DFT results

rev-vdW-DF2 gives monoclinic bismuth disulfide (C2/m, No. 12) an average electron effective mass of 0.22 m_e.

r²SCAN gives monoclinic FrGaH$_3$ (C2/m, No. 12) a hole mass 17° off the a-axis of 1.1 m_e, a hole effective mass along the b axis of 5.6 m_e and a hole eff. mass (17° from ab-plane normal) of 8.1 m_e.

r²SCAN predicts that hexagonal TiTaNi$_6$ (P-6m2, No. 187) has a DOS at the Fermi level (SOC included) of 0.43 per eV per atom and an E$_{coh}$ with spin-orbit coupling of 5.34 eV atom⁻¹.

r²SCAN predicts that recoil-free γ-ray resonance absorption by tin-119 in monoclinic Y$_4$Nb$_2$Sn$_3$C$_3$ (C2/c, No. 15) has an average Mössbauer isomer shift (IS) referenced to CaSnO$_3$ or SnO$_2$ of 2.10 mm/s.

r²SCAN predicts that the (110) surface of A15 Mo3Sn (Pm-3n) (ending in Mo over Mo and Mo) has a WF of 3.96 eV.

r²SCAN+rVV10 predicts that cubic Mn$_2$IrAl (F-43m, No. 216) has a density of states within about 0.2 eV of the Fermi energy of 0.207 states/eV per atom, a Fermi-surface average of v$_F$ of 7.172 10⁵ m/s, a spin polarization near the Fermi level of 83.23 % and a largest local magnetic moment (spin contribution) of 4.003 Bohr magnetons.

HSE06 predicts that DyCuS2 (Pnma) (remark: 4f levels left out) has a calculated lowest direct bandgap of 2.67 eV.

r²SCAN+D3(BJ) predicts that monoclinic carbon tetrabromide (C2/c, No. 15) has an average volume per atom of 29.8 Å³/atom.

r²SCAN+U gives NaO$_6$Sc$_2$U (R3) an average electron effective mass of 6.40 m_e.

MS1 gives orthorhombic Zr$_2$PdSi$_2$ (Immm, No. 71) ([010] axis strained uniaxially by +3%) an average volume per atom of 17.1 Å³/atom.

r²SCAN+rVV10 shifted to the HSE06 gap gives monoclinic Rb$_2$HoBiSe$_4$ (P2/m, No. 10) a refractive index at 589 nm for light polarized nearly perpendicular to the ab plane of 2.62, a refractive index at 589 nm in a direction 5° from the a axis of 2.96 and an index of refraction for b-polarized light (589 nm) of 2.96.

Experiment gives Cs2ZnSn3Se8 (P212121) a volume of 32.44 Å³/atom (293 K, diffraction). BLYP gives orthorhombic Cs$_2$ZnSn$_3$Se$_8$ (P2$_1$2$_1$2$_1$, No. 19) (remark: it relaxed far from the starting structure) an average volume per atom of 42.2 Å³/atom.

PBEsol predicts that tetragonal KP$_3$ (I4/mcm, No. 140) (constrained to the RbP$_3$ lattice) has a lowest zone-centre optic mode frequency (negative when imaginary) of 28.38 1/cm.

r²SCAN predicts that orthorhombic CaAu$_5$Si$_2$ (Immm, No. 71) ([010] axis strained uniaxially by +1%) has a distance from calcium to the furthest atom in its first coordination sphere of 3.836 Å and an average transverse strain of -0.376 %.

r²SCAN+SOC gives monoclinic Ta$_2$Ru$_2$IrCo$_3$ (C2/m, No. 12) a density of states within about 0.2 eV of the Fermi energy of 0.859 states/eV per atom.

PET-OMat-S+D3(BJ) (machine-learned potential) gives thiourea (CH$_4$N$_2$S) phase VI an average volume per atom of 10.3 Å³/atom.

r²SCAN gives orthorhombic Sc$_3$AgC (Imma, No. 74) an imaginary dielectric function ε$_2$ (interband only) at 0.5 eV of 34, an imaginary dielectric function ε$_2$ (interband only) at 0.75 eV of 23, an imaginary dielectric function ε$_2$ (interband only) at 1 eV of 15, an imaginary dielectric function ε$_2$ (interband only) at 1.25 eV of 12, an imaginary dielectric function ε$_2$ (interband only) at 1.5 eV of 13 and an imaginary dielectric function ε$_2$ (interband only) at 2 eV of 16.

HSE06 gives trigonal GaNH$_2$ (P3m1, No. 156) a calculated lowest direct bandgap of 4.90 eV and a calculated E$_g$^SOC of 4.89 eV.

PBEsol gives YPd2Ag4 (I4/mmm) (remark: without LO-TO splitting) a top zone-centre optical mode of 239 1/cm.

r²SCAN gives hexagonal CrNiP (P-62m, No. 189) an intraband plasma frequency of 1.82 eV, an rms Fermi velocity ⟨v_F²⟩^(1/2) of 2.63 ×10⁵ m/s, a ρ$_{0λ}$ product of 42.5 ×10⁻¹⁶ Ω m², an ω$_p$,min of 1.79 eV, a highest plasma frequency ω$_p$ in any direction of 1.88 eV and a ρ$_{0λ}$ along the best axis of 37.9 ×10⁻¹⁶ Ω m².

r²SCAN predicts that orthorhombic YScRh (Pnma, No. 62) has an elastic shear modulus of 16.3 GPa, an elastic modulus of 45.7 GPa, a Poisson's coefficient ν of 0.41, a volumetric mass density of 5.92 g/cm³, a bulk modulus of 81.1 GPa and a universal anisotropic index of 1.0.

r²SCAN gives monoclinic Li$_2$AgTcCl$_8$ (C2/m, No. 12) a V$_{zz}$ at the Tc nucleus of 0.41 ×10²¹ V/m², a technetium electric field gradient (EFG) asymmetry parameter of 0.25, a magnitude of the Tc quadrupole coupling constant of 1.29 MHz and a highest nuclear quadrupole resonance frequency of technetium of 0.214 MHz.

r²SCAN with HSE06 band edges predicts that the a-ZrO$_2$/Nb$_3$Zr interface (remark: a learned potential made the glass; doubtful) has a Schottky barrier Φ$_p$ of 4.141 eV.

r²SCAN + spin-orbit coupling predicts that monoclinic Bi$_2$MgPtO$_6$ (P2$_1$/c, No. 14) has a Seebeck coefficient α (undoped, direction of maximum σ, T = 900 K) of -569 uV/K, a 900 K undoped thermopower along the axis of second-highest σ of -796 uV/K and an undoped Seebeck coefficient along the third-best conducting direction at 900 K of -723 uV/K.